First-principles data

Crystal	Space group	System	Method	Result	measured
TlMgCe	P-62m	-	r²SCAN	number of electrons in occupied 6p states per Tl atom 2.9; thallium 6p band centre (filled states only, Fermi level at zero) -1.61 eV	-
BeRbH3	P2_1/c	-	r²SCAN	hull distance 0.0 meV atom⁻¹; cohesive energy 2.63 eV/atom; theoretical density 2.13 g/cm3	-
PdCo	P-6m2	-	OFR2	magnetic moment 1.1 μB/atom	PdCo (alloy, Fm-3m): saturation moment per atom 1.165 μB (magnetic induction)
RhScZnO4	Imma	-	r²SCAN	avg. Bader vol. (Zn) 11.0 Å^3; avg. Bader vol. (Sc) 8.1 Å^3; avg. Bader vol. (Rh) 11.9 Å^3; avg. Bader vol. (O) 12.1 Å^3	-
Cd4SSe3	Pm	neutral antisite Se on the Cd sublattice (SeCd) (site 5 of 8), 32-atom host supercell	B3LYP	theoretical widest DOS gap near the Fermi level EF 1.670 eV; theoretical ε(lowest unoccupied) − ε(highest occupied) 1.670 eV	-
Sn4Si3C	P3m1	biaxially strained by +2.25% in the (0001) plane, cell otherwise fixed	rSCAN	theoretical Eg 0.0 eV	-
Cd3MgS2Se2	R3m	biaxial ε∥ = +1%, (0001) plane	PBEsol	atomic volume 21 A^3/atom	-
In7GeIrO8	F-43m	-	r²SCAN	strongest IR peak position 364 cm⁻¹; integrated molar absorption coefficient of the strongest IR band 7317 km/mol; IR intensity summed over all modes 12919 km/mol; highest polar LO phonon frequency 667 cm⁻¹	-
GaAu8Mg2	Immm	-	r²SCAN	size of the Ga NMR quadrupolar coupling CQ 39.6 MHz; max. NQR freq. (Ga) 19.8 MHz	-
W2Nd3Li3O12	Ia-3d	-	r²SCAN	oxygen electric field gradient (Vzz) -1.33 ×10²¹ V/m²; oxygen electric field gradient (EFG) asymmetry parameter 0.51; size of the O NMR quadrupolar coupling CQ 0.822 MHz; max. NQR freq. (O) 0.236 MHz	-
C5H8N2	P2_1/c	-	r2SCAN+rVV10	number of electrons in occupied 2p states per C atom 2.8; VBM-referenced center of mass of the occupied C 2p partial DOS -5.06 eV; number of electrons in occupied 1s states per H atom 0.6; VBM-referenced center of mass of the occupied H 1s partial DOS -5.43 eV; number of electrons in occupied 2p states per N atom 3.3; VBM-referenced center of mass of the occupied N 2p partial DOS -4.14 eV	-
Nb2Rh6B	Fm-3m	-	r²SCAN	optical absorption per unit volume of a small spherical particle in water between 400 and 700 nm 5.2 μm²/μm³; optical absorption per unit volume of a small spherical particle in water between 700 and 1350 nm 3.2 μm²/μm³	-
Y3PS6	Cmc2_1	-	r2SCAN + spin-orbit coupling	spin splitting of the valence band 0.00 meV; spin-orbit-induced spin splitting in the conduction band 0.00 meV	-
Y4GaGe3	Pmm2	-	r²SCAN	number of electrons in occupied 4d states per Y atom 2.1; yttrium 4d band centre (filled states only, Fermi level at zero) -1.97 eV; number of electrons in occupied 4s states per Ga atom 1.1; gallium 4s band centre (filled states only, Fermi level at zero) -6.31 eV; number of electrons in occupied 4p states per Ga atom 2.3; gallium 4p band centre (filled states only, Fermi level at zero) -2.17 eV	-
VCsN2	Fd-3m	-	HSE06	theoretical minimum direct energy gap 1.28 eV	-
ZrBa5N4F2	Amm2	negative charge carriers (e⁻)	r2SCAN + spin-orbit coupling	(PF/τ)_max (300 K) 3.5 ×10¹⁰ W/(m K² s); (PF/τ)_max (600 K) 9.2 ×10¹⁰ W/(m K² s); (PF/τ)_max (900 K) 15 ×10¹⁰ W/(m K² s)	-
LaMgCu2Zn2	P-3m1	-	r²SCAN	avg. Bader vol. (La) 24.3 Å^3; avg. Bader vol. (Mg) 6.0 Å^3; avg. Bader vol. (Cu) 20.5 Å^3; avg. Bader vol. (Zn) 20.2 Å^3	-
Th3Os2Ir2Si4	Immm	-	r²SCAN	atomic volume 19 A^3/atom	-
Mn3WB4	Pm	-	r²SCAN	bulk modulus B 255 GPa	-
Ti3O4	P4_2/mnm	-	r2SCAN+U	modulus of elasticity in shear 85 GPa; modulus of elasticity in tension 217 GPa	-
Ge–Si0.28125Ge0.625Sn0.09375 heterointerface on Ge(001)	-	-	HSE06 + spin-orbit coupling	barrier height for electrons going from Ge to Si0.28125Ge0.625Sn0.09375 0.040 eV; barrier height for holes going from Ge to Si0.28125Ge0.625Sn0.09375 0.088 eV; theoretical energy gap of Ge 0.716 eV; theoretical energy gap of Si0.28125Ge0.625Sn0.09375 0.843 eV	-
Fe2CrTiTa4	P4/mmm	-	rMS-RPBEl	magnetic moment 0.1 μB/atom	-
CuBa2GeSi2	Fmmm	neutral Cu vacancy defect (VCu), 24-atom host supercell	r²SCAN	DOS near EF (about ±0.4 eV) 0.356 states/eV per atom	-
InCo2Sc2	Cmmm	-	r²SCAN	bare Drude plasma energy 4.19 eV; unscreened plasma energy (minimum over polarisation directions) 2.66 eV; energy of the lowest-lying plasmon 13.36 eV; absorptance averaged over the solar spectrum in the opaque limit 45 %; T_vis of a 10 nm film 25 %; hyperbolic bandwidth 0.00 eV	-